DFT results

Formula & Space group & System & experiment & Functional & Cell volume per atom [Å³/atom] \\
\hline
PbF4 & I-43m & at 2 GPa & PbF4 (I4/mmm) at ambient pressure: volume = 14.48 Å³/atom (diffraction) & HSE06+D3(BJ) & 13.2 \\